compound  space group  lab value  functional  result
K2TlTiCl6  P-1  -  r²SCAN+U+rVV10  net magnetization 0.040 T
Ca2MnGaO5  Pnma  -  r²SCAN+U  net magnetization 0.42 T; spin polarization at the Fermi level 100 %
Hg1 Se2 Ta1  P-6m2, No. 187  -  r²SCAN+rVV10  net magnetization 0.087 T; spin polarization at the Fermi level -28 %
Ba4 Br3 Ga1  P2/c, No. 13  -  r²SCAN+rVV10  net magnetization 0.013 T; spin polarization at the Fermi level -46 %
Cl7 Cs3 Eu2  I4/mmm, No. 139  -  r²SCAN+rVV10  net magnetization 0.37 T
Se3 Te1 V2  Pm, No. 6  -  r²SCAN+rVV10  net magnetization 0.22 T; spin polarization at the Fermi level 54 %
Ga3 Nb1 Ni12  P4/mmm, No. 123  -  r2SCAN  net magnetization 0.12 T; spin polarization at the Fermi level -66 %
Ca3 Ir2 Mn2 O12  P1, No. 1  -  r²SCAN+U  net magnetization 0.11 T; spin polarization at the Fermi level 100 %
Ru4 Sc1 V3  P4/mmm, No. 123  -  r2SCAN  net magnetization 0.15 T; spin polarization at the Fermi level 57 %
La2 Mg3  P4/mmm, No. 123  -  r2SCAN  net magnetization 0.001 T; spin polarization at the Fermi level -6 %
TiFe2Ir  P4/mmm  -  r2SCAN  net magnetization 1.05 T; spin polarization at the Fermi level -83 %
Ge2 Mn1 Pd3  Pnma, No. 62  -  r2SCAN  net magnetization 0.51 T; spin polarization at the Fermi level -25 %
BiMnO3  Pnma  BiMnO3 (monoclinic distorted perovskite, C2/c): saturation moment per atom = 0.784 μB (magnetization)  r²SCAN+U  net magnetization 0.77 T
Al1 Fe14 W1  P4/mmm, No. 123  -  r2SCAN  net magnetization 2.07 T; spin polarization at the Fermi level -31 %
Fe1 Nb1 Ni1 Rh1  Pmmm, No. 47  -  r2SCAN  net magnetization 0.41 T; spin polarization at the Fermi level -82 %
Mn2CoNi2PtAl2  P-4m2  -  r2SCAN  net magnetization 1.18 T; spin polarization at the Fermi level 23 %
Am1 F6 K1 Na1  P-1, No. 2  -  r2SCAN  net magnetization 0.46 T
Hf1 Rh1 Sc1  P4/nmm, No. 129  -  r2SCAN  net magnetization 0.14 T; spin polarization at the Fermi level 27 %
Lu2 Ni17  P6_3/mmc, No. 194  saturation moment per atom = 0.263 μB (possible nickel contamination, not corrected)  r2SCAN  net magnetization 0.46 T; spin polarization at the Fermi level -68 %
Ba4 O12 Re2 Y1  R-3m, No. 166  -  r2SCAN  net magnetization 0.042 T; spin polarization at the Fermi level 96 %
Ga1 Ir2 Li2 Si1 Ti2  P-4m2, No. 115  -  r2SCAN  net magnetization 0.031 T; spin polarization at the Fermi level -12 %
Ge1 La6 Sn2  Amm2, No. 38  -  r2SCAN  net magnetization 0.038 T; spin polarization at the Fermi level 19 %
Cs4 La3 O8 Pu1  R-3m, No. 166  -  r2SCAN  net magnetization 0.17 T
As2 Fe1 Sc6  P-62m, No. 189  -  r2SCAN  net magnetization 0.037 T; spin polarization at the Fermi level 38 %